| Formula | Symmetry | Case | Functional | Remark | Result | experiment |
|---|---|---|---|---|---|---|
| SnGeSSe3 | P3m1 | ε_biax = +0.8% in the (0001) plane | r2SCAN+D3(BJ) | - | volume 24 Å³ per atom | - |
| Be3(PO4)2 | C2/c | - | r2SCAN | - | mean Bader charge (Be) 1.77 e; mean Bader charge (P) 3.91 e; mean Bader charge (O) -1.64 e | - |
| Ge2SeS (1 1 0) surface | Pmc21 | top layer SeS, then Ge, from the bulk band edges | r2SCAN+rVV10 | - | surface ionization energy 5.5 eV | Ge2SeS (alloy, Pnma): surface ionisation energy 5.6 eV (XPS) |
| Sn3O4 | P42/mbc | T/K = 300 | r2SCAN | - | lattice thermal conductivity 6.9 W/(m K); isotopically pure lattice thermal conductivity 7.0 W/(m K); lattice thermal conductivity in 100 nm grains 3.8 W/(m K); lattice thermal diffusivity 3.4 mm²/s; isochoric heat capacity 2.02 MJ/(m³ K); heat capacity weighted anharmonic linewidth percent of frequency 1.7 | - |
| In2CrZr2Se6 | C2/m | - | r2SCAN+rVV10 | has imaginary modes; may be too low, without LO-TO splitting | highest phonon frequency 257 cm-1 | - |
| LiZn(CO3)(OH) | Pmn21 | Zn-site Al | DD-RSH-CAM | further charges may be stable | transition level above valence band (+1/-1) 7.43 eV; transition level below conduction band (+1/-1) 1.59 eV | - |
| Sc4RuTe | P21/m | - | r2SCAN | - | unscreened plasma energy of free electrons 1.64 eV; least unscreened plasma energy over polarisations 1.39 eV; lowest plasmon 14.81 eV; sunlight absorbed by an opaque piece 49 %; daylight through a 10 nm film 31 %; width of hyperbolic range 0.00 eV | - |
| Ge3Si2C | P3m1 | -3% [0001] uniaxial strain | GFN1-xTB (tight binding) | - | density of states within about 0.4 eV of the Fermi level 0.211 states/eV per atom; energy relative to the unstrained cell 8.964 meV/atom; uniaxial stress, positive in tension -4.763 GPa | - |
| Im-3m Nb(110) on P-4m2 InGaP2(100) [zincblende (110)] | - | - | r2SCAN+rVV10 | - | shortest distance across 2.39 Å; interface dipole 0.19 eV | - |
| IrPtZn2 | P4/mmm | - | r2SCAN | - | states at the Fermi level per eV per atom of its element (Ir 5d) 0.48; states at the Fermi level per eV per atom of its element (Pt 5d) 0.27; states at the Fermi level per eV per atom of its element (Zn 3d) 0.014 | - |
| TiRhGe | Ima2 | - | r2SCAN | - | electrons per atom (filled shells, Ge 4p) 3.1; band centre from the Fermi level (filled shells, Ge 4p) -3.90 eV | - |
| VCu | P4/nmm | at 16 GPa | r2SCAN | - | volume 12 Å³ per atom | - |
| CaTi3O7 | Pnma | - | r2SCAN + SOC | - | valence spin splitting 0.00 meV; valence spin splitting coefficient α 0.00 eV Å; conduction spin splitting 0.00 meV; conduction spin splitting coefficient α 0.00 eV Å | - |
| Ta3N5(001) grown on CsAgO(101) | - | - | r2SCAN+rVV10 | - | work of separation 1.03 J/m²; shortest distance across 1.97 Å; interface dipole 2.22 eV | - |
| CrZrO4 | P1 | - | r2SCAN+U | - | hole mass (at 19° from [1−10]) 4.8 m_e; hole mass (at 20° from [110]) 9.5 m_e; hole mass (at 10° from the normal to the ab plane) 35 m_e | - |
| Ba2Ag4Ga3Al | P-4m2 | - | r2SCAN | - | electrons per atom (filled shells, Ga 4p) 2.6; band centre from the Fermi level (filled shells, Ga 4p) -2.15 eV; electrons per atom (filled shells, Al 3p) 2.4; band centre from the Fermi level (filled shells, Al 3p) -2.38 eV | - |